tetragonal Cs2ZnPdCl6 in I4/mmm, tetragonal by r²SCAN+rVV10 -> energy above hull 39 meV/atom, cohesive energy 3.17 eV/atom, density 4.01 g/cm³
triclinic Ag8Sb5As3S16 in P1, triclinic by r²SCAN shifted to the HSE06 gap -> refractive index at 589 nm (at 21° from a) 3.48, refractive index at 589 nm (at 45° from b) 3.53, refractive index at 589 nm (at 35° from c) 3.85
triclinic NaCu5Br12 in P-1, triclinic, (-1 1 1) facet by r²SCAN+rVV10 -> surface energy 0.2 J/m²
Sr2YAgSe4 in P2/m by r²SCAN+rVV10 -> gap slope with pressure -56.9 meV/GPa, calculated gap slope with log volume 3.19 eV, calculated least direct gap slope with log volume 2.13 eV, hydrostatic bulk modulus 56.1 GPa
tetragonal MgGa2SiAs4 in I-42m, tetragonal, tin substituting for gallium, in the growth environment that most promotes this defect by r²SCAN with HSE06 band edges -> formation energy with Fermi level in mid gap 0.20 eV
monoclinic AgAuGa2O4 in C2, monoclinic by MACE-MPA-0+D3(BJ) (machine-learned potential) (remark: without LO-TO splitting) -> top optical phonon 681 cm⁻¹
Hf5P2Te4 in R-3m by r²SCAN+rVV10 -> resistivity times mean free path along worst axis 216 ×10⁻¹⁶ Ω m²
rhombohedral BaPtZnIn in R3m, rhombohedral by GGA-PBEsol (remark: without LO-TO splitting) -> top optical phonon 188 cm⁻¹
orthorhombic Zn(H2PO2)2 in Pmma, orthorhombic by r²SCAN+rVV10 (remark: without LO-TO splitting) -> top optical phonon 2457 cm⁻¹
orthorhombic CsK2GaBr4 in Cmcm, orthorhombic by r²SCAN+rVV10 -> electron mass (along a) 0.93 m_e, electron mass (along b) 2.8 m_e, electron mass (along c) 4.0 m_e
tetragonal Mg6PdAu in I4/mmm, tetragonal by r²SCAN -> interband ε2 (0.5 eV) 39, interband ε2 (0.75 eV) 38, interband ε2 (1 eV) 48, interband ε2 (1.25 eV) 36, interband ε2 (1.5 eV) 32, interband ε2 (2 eV) 15
M-YTaO4 in C2/c, monoclinic by GGA-PBEsol -> volume 12 Å³ per atom [experiment: YTaO4 (P2/c): volume 12.25 Å³/atom (diffraction)]
tetragonal Sc5Ni2Ge in I4/mcm, tetragonal by r²SCAN -> electrons outside the atoms per formula unit 0.18
orthorhombic Ag2GeSiTe4 in Fmm2, orthorhombic by r²SCAN+rVV10 shifted to the HSE06 gap -> refractive index at long wavelengths 3.56, electronic permittivity 12.7, birefringence at long wavelengths 1.412, birefringence at 589 nm 1.491, onset of direct absorption at 1 per μm 1.28 eV
rhombohedral GaAlAs2 in R3m, rhombohedral, constrained to the GaAlP2 lattice by vdW-DF-cx -> calculated smallest direct gap 0.824 eV
HfZrTiNi2Pd2As4 in Pm by r²SCAN -> field gradient Vzz (Hf) -13.4 ×10²¹ V/m², field gradient's asymmetry (Hf) 0.78, quadrupole coupling size (Hf) 1091 MHz, highest NQR line (Hf) 219 MHz, field gradient Vzz (Zr) -3.22 ×10²¹ V/m², field gradient's asymmetry (Zr) 0.14
LaScS3 in Pnma, holes by HSE06+SOC -> highest power factor over relaxation time (300 K) 5.5 ×10¹⁰ W/(m K² s), highest power factor over relaxation time (600 K) 17 ×10¹⁰ W/(m K² s), highest power factor over relaxation time (900 K) 29 ×10¹⁰ W/(m K² s)
zinc-blende CdTe in F-43m, on the r2SCAN+rVV10 structure by LC-ωPBE -> calculated least direct gap 5.94 eV [experiment: band gap 1.56 eV (bulk)]
orthorhombic Ca3Ni4As4 in Immm, orthorhombic by r²SCAN -> states at the Fermi level per eV per atom of its element (Ca 3d) 0.23, states at the Fermi level per eV per atom of its element (Ni 3d) 0.77, states at the Fermi level per eV per atom of its element (As 4s) 0.028, states at the Fermi level per eV per atom of its element (As 4p) 0.39
orthorhombic Mg2AgH5 in Cmcm, orthorhombic by r²SCAN+D3(BJ) -> energy of formation 0.0 eV per atom
monoclinic Sn3S4 in C2/m, monoclinic, p-type conduction by r²SCAN+SOC (remark: The undoped crystal's own electrons and holes change the coefficient by 10 μV/K or more up to 10¹⁸ per cm³ at 600 K and up to 10¹⁹ at 900 K, and the second set's often at heavier doping and lower temperature too. Those values, of which some even have their sign reversed, hang on the gap, and on giving electrons and holes the same relaxation time. r2SCAN usually makes a gap too narrow. HSE06 gives these bands a gap of 0.73 eV) -> Seebeck coefficient at 300 K (doping 1e+18 per cm³) 404 μV/K, Seebeck coefficient at 300 K (doping 1e+19 per cm³) 215 μV/K, Seebeck coefficient at 300 K (doping 1e+20 per cm³) 83 μV/K, Seebeck coefficient at 300 K (doping 1e+21 per cm³) 49 μV/K
NaCuO in I4/mmm by r²SCAN+SOC -> valence spin splitting 0.00 meV, valence spin splitting coefficient α 0.00 eV Å, conduction spin splitting 0.00 meV, conduction spin splitting coefficient α 0.00 eV Å
CaAl2Br8 in C2/c by r²SCAN+rVV10 -> energy above hull 0.0 meV/atom, cohesive energy 3.50 eV/atom, density 3.43 g/cm³
monoclinic Hg2Mn2S3Te in Pm, monoclinic, constrained to the Pb2Mn2S3Te lattice by GGA-PBEsol -> net moment 0.0 μB per atom